Calculated properties

Compound; Symmetry; Case; Method; Calculated smallest valence-to-conduction band gap at the same k-point [eV]; observed
CdZnGe2As4; I-4; -; r²SCANh; 0.840; -
NaAuH2S2; Pm; on the lattice of NaAgH2S2; SCAN; 1.123; -
strontium telluride (SrTe); P6₃/mmc; [11-20] axis strained uniaxially by +1.2%; DFT-HSE06; 2.911; unstrained SrTe (Fm-3m): smallest direct gap 3.6 eV (optical spectroscopy)
8H-zinc sulphide; P6₃mc; pressure: 3 GPa; DFT-PBEsol; 2.255; ZnS (8H, P63mc) at ambient pressure: band gap 3.83 eV